Q: What does r2SCAN give for Ti2FeNiPd2Al2 (P-4m2)?
A: The net moment is 0.00 μB/atom.

Task: estimate the r2SCAN result for NaCuUSe$_{4}$ (P2$_{1}$/m, No. 11).
Answer: states at Fermi level with spin-orbit coupling 0.19 per eV per atom

Q: What does PBE give for NaSmP2S6 (P21/c)?
A: The volume is 22.9 Å³/atom.
In the lab, NaSmP2S6 (P21/c) shows a volume of 21.80 Å³/atom (diffraction).

Q: What does r2SCAN give for CaCu$_{4}$As$_{2}$ (P4$_{2}$/mnm, No. 136)?
A: The mean interband ε2 from 800 to 2500 nm is 14.

Q: What does r²SCAN+U, with HSE06's ε∞ give for Ca$_{4}$CrV$_{3}$O$_{12}$ (P$\bar{1}$, No. 2)?
A: The static permittivity is 62.1.

Q: What does r2SCAN give for La$_{4}$AgAl (P2$_{1}$/m, No. 11)?
A: The bulk modulus is 39 GPa.

Task: estimate the r²SCAN+rVV10 with HSE06 band edges result for a Pd interstitial in palladium selenite (PdSeO$_{3}$) (P2$_{1}$/m, No. 11).
Answer: unpaired electrons (charge +2) 0.00, unpaired electrons (charge +1) 1, unpaired electrons (charge 0) 0.00 and unpaired electrons (charge -1) 1

Q: What does r2SCAN give for Ni14GaAs (P4/mmm)?
A: The nearest neighbours (Ni–Ni) is 2.45 Å, the nearest neighbours (Ni–As) is 2.49 Å and the nearest neighbours (Ni–Ga) is 2.49 Å.

Task: estimate the r2SCAN result for Ca3(SeO4)(TeO3)2 (P21) (at 300 K).
Answer: median speed (heat carriers along the best direction) 1.7 km/s and median lifetime (heat carriers along the best direction) 2.1 ps

Q: What does PBEsol give for Mn3Sn2 (Pnma) (-1.5% biaxial strain in the (001) plane)?
A: The calculated band gap is 0.00 eV.

Task: estimate the r²SCAN with HSE06 band edges result for a F substitutional on O in SrCa(CO$_{3}$)$_{2}$ (Pmc2$_{1}$, No. 26) (2b (0.5 0.15 0.88), allowed μ$_{i}$ giving the lowest defect E$_{form}$).
Answer: formation energy with Fermi level in mid gap 2.37 eV

Task: estimate the r2SCAN result for TaW$_{3}$ (Immm, No. 71) (under biaxial strain of +3% in the (100) plane, other dimensions fixed).
Answer: density of states within about 0.2 eV of the Fermi level 0.389 states/eV per atom, mean Fermi velocity 7.052 10⁵ m/s, energy relative to the unstrained cell 57.61 meV/atom and mean in-plane stress, positive in tension 17.61 GPa

Q: What does r2SCAN give for Li$_{3}$CuSe$_{2}$ (Ibam, No. 72)?
A: The volume is 18.6 Å³/atom.

Task: estimate the r²SCAN50 result for LuMgNO (P4/mmm) (+2% biaxial strain in the (110) plane).
Answer: calculated smallest direct gap 5.040 eV

Q: What does r²SCAN + SOC give for electrons in CdH10C8O12 (P-1)?
A: The Seebeck coefficient at 600 K (doping 1e+18 per cm³) is -730 μV/K, the Seebeck coefficient at 600 K (doping 1e+19 per cm³) is -531 μV/K, the Seebeck coefficient at 600 K (doping 1e+20 per cm³) is -332 μV/K and the Seebeck coefficient at 600 K (doping 1e+21 per cm³) is -122 μV/K.

Task: estimate the HSE06 result for Cr$_{2}$Ti$_{5}$O$_{13}$ (P$\bar{1}$, No. 2).
Answer: sizes of the largest moments within atomic spheres (Cr) 2.40 μB

Task: estimate the r2SCAN result for Ba$_{2}$MgAu$_{3}$In$_{4}$ (P$\bar{4}$m2, No. 115).
Answer: absorption of a small sphere in water (400 to 700 nm) 24 μm²/μm³ and absorption of a small sphere in water (700 to 1350 nm) 6.5 μm²/μm³

Q: What does LDA give for Mg$_{2}$NiPd (Fm$\bar{3}$m, No. 225) (cell parameters taken from Mg$_{2}$NiCu)?
A: The density of states within about 0.2 eV of the Fermi level is 0.496 states/eV per atom, the mean Fermi velocity is 5.903 10⁵ m/s and the largest spin moment on one atom is 0.000 μB.

Q: What does r²SCAN+rVV10 with HSE06 band edges give for an In-on-Si antisite defect in Li$_{2}$In$_{2}$SiSe$_{6}$ (Cc, No. 9)?
A: The transition level above valence band (+1/0) is 0.56 eV, the transition level below conduction band (+1/0) is 1.89 eV, the transition level above valence band (0/-1) is 0.65 eV and the transition level below conduction band (0/-1) is 1.81 eV.

Q: What does r2SCAN give for Mg$_{4}$Rh$_{2}$GeSi (P$\bar{6}$m2, No. 187)?
A: The shear modulus is 61.5 GPa, the Young's modulus is 153 GPa, the Poisson ratio is 0.24, the density is 4.93 g/cm³, the hydrostatic bulk modulus is 91.3 GPa and the universal anisotropy index is 0.31.

Task: estimate the r2SCAN result for RbBeF$_{3}$ (P2$_{1}$2$_{1}$2$_{1}$, No. 19).
Answer: refractive indices for light polarised (along a) 1.361, refractive indices for light polarised (along b) 1.359 and refractive indices for light polarised (along c) 1.356
In experiments on RbBeF3 (phase not stated), the refractive index is 1.338 (at 589 nm).

Task: estimate the HSE06 + SOC result for holes in Ba2Mg2As3 (C2/m).
Answer: Seebeck coefficient at 600 K (doping 1e+18 per cm³) 580 μV/K, Seebeck coefficient at 600 K (doping 1e+19 per cm³) 383 μV/K, Seebeck coefficient at 600 K (doping 1e+20 per cm³) 188 μV/K and Seebeck coefficient at 600 K (doping 1e+21 per cm³) 11 μV/K

Q: What does r2SCAN give for La$_{2}$AgAu$_{6}$ (P$\bar{3}$m1, No. 164)?
A: The colour CIELAB (L*) is 79, the colour CIELAB (a*) is 0.00, the colour CIELAB (b*) is 18 and the colour CIELAB (C*) is 18.

Task: estimate the r²SCAN+rVV10 result for CeTe (Fm-3m).
Answer: states at Fermi level with spin-orbit coupling 1.99 per eV per atom